CaPd2As2 (I4/mmm): calculated and measured properties

Heat capacity at 300 K: calculated: PBEsol, quasi-harmonic to first order, at constant pressure 125 J/(K mol CaPd2As2); r²SCAN, quasi-harmonic to first order, at constant pressure, with the electrons' part, if any 126 J/(K mol CaPd2As2); PBEsol 125.2 J/(K mol CaPd2As2) | lab: 123 J/(mol K) (heat capacity, 300 K, relaxation calorimetry)
Lattice constant c: calculated: r2SCAN 10.24 Å; PBEsol 10.14 Å; PBE 10.26 Å | lab: 10.102 Å; 10.088 Å (ThCr2Si2-type, collapsed tetragonal, powder XRD)
Lattice constant a: calculated: PBEsol 4.282 Å; PBE 4.357 Å; r2SCAN 4.302 Å | lab: 4.282 Å (ThCr2Si2-type, collapsed tetragonal, powder XRD); 4.299 Å